Simulation summary

With r2SCANh, we obtain for Li3Nb7O19 (P63/m, no. 176) an electronic permittivity of 5.39, a lowest optical vibration at Γ of -219 cm⁻¹ and a highest vibration at Γ, with the longitudinal shift of 995 cm⁻¹.
Calculations on Si4C3Ge (Pmm2) with hybrid DFT (HSE06) yield a lowest optical phonon at the zone centre (negative if imaginary) of 140.3 cm⁻¹.
Calculations on Nb2PtZn3 (P63/mmc, no. 194) with DFT (r2SCAN) yield a shear modulus of 89.6 GPa, a Young's modulus of 231 GPa, a Poisson ratio of 0.29, a density of 10.6 g/cm³, a hydrostatic bulk modulus of 183 GPa and a universal anisotropy index of 0.02.
With hybrid DFT (HSE06), we obtain for a neutral La vacancy (next to 1 P and 5 Se) in La5PSe4 (I4/mmm) (30-atom cell, from the pure elements) (remark: doubtful: it includes the strain energy of another functional's geometry) a formation energy of 2.68 eV.
With DFT (r2SCAN), we obtain for Co2AlGe (Fm-3m, no. 225) a density of 7.85 g/cm³, an energy above competing phases of 56 meV/atom, a cohesive energy of 4.50 eV/atom and a states at Fermi level of 0.27 per eV per atom.
Calculations on Ca4Pd4Si3 (C2/c, no. 15) with DFT (r2SCAN) yield an elastic constant (C11) of 134 GPa, an elastic constant (C12) of 48.4 GPa, an elastic constant (C13) of 66.4 GPa, an elastic constant (C22) of 110 GPa, an elastic constant (C23) of 58.2 GPa and an elastic constant (C33) of 123 GPa.
Calculations on the ZrO2–crystalline TaN interface, with 7 interfacial O atoms per nm² with r2SCAN with HSE06 band edges (remark: a learned potential made the glass; doubtful) yield a hole barrier of 2.852 eV.
Calculations on K2La2PaSe6 (C2/m, no. 12) with r2SCAN+rVV10 yield an other spins edge below the valence band top of 1.81 eV and an other spins edge above the conduction band bottom of 0.11 eV.
With DFT (r2SCAN), we obtain for the (001) surface of Ti2Pt2GaBi (I-42d) (ending in half a plane of Pt over Ti) a surface energy of 1.82 J/m².
Calculations on Ti2NbC2 (C2/c) with DFT (r2SCAN) (remark: metallic, and in good metals electrons carry most of the heat) yield an electronic thermal conductivity by Wiedemann Franz at 300 K of 27 W/(m K), a bulk over shear modulus of 1.51, a longitudinal sound speed of 8.06 km/s, a transverse sound speed of 4.77 km/s, a mean sound speed of 5.29 km/s, a Debye temperature of 678 K and a minimum lattice thermal conductivity of 1.8 W/(m K).
With r2SCAN+rVV10 with HSE06 band edges, we obtain for trigonal La2O3(0001) on KCuO2(010) a valence offset (film less substrate) of -0.0164 eV and a conduction offset (film less substrate) of 2.31 eV.
With r2SCAN+rVV10, we obtain for the (111) surface of C10H13O11Pr (P-1) (ending in H over H2O) (remark: 4f levels left out) a filled surface states above valence top of 0.12 eV and a tensile surface stress averaged over directions of 0.2 N/m.
With DFT (r2SCAN), we obtain for Pt4B (R-3m, no. 166) a field gradient's asymmetry (B) of 0.00.
Calculations on free holes in ordered BaTe0.2Se0.8 (Immm, no. 71) with r2SCAN + spin-orbit coupling yield a highest power factor over relaxation time (300 K) of 8.2 ×10¹⁰ W/(m K² s), a highest power factor over relaxation time (600 K) of 22 ×10¹⁰ W/(m K² s) and a highest power factor over relaxation time (900 K) of 31 ×10¹⁰ W/(m K² s).
Calculations on PtNi (R-3m, no. 166) with DFT (r2SCAN) yield a magnetic moment of 0.56 μB per atom. Experimentally, Ni0.5Pt0.5 (alloy, Fm-3m) has a saturation moment per atom of 0.22 μB (average moment per atom).
With DFT (r2SCAN), we obtain for Y4N2SeS2 (C2/m, no. 12) (at 300 kelvin) a lattice thermal conductivity (a) of 5.7 W/(m K), a lattice thermal conductivity (b) of 11 W/(m K) and a lattice thermal conductivity (c) of 6.3 W/(m K).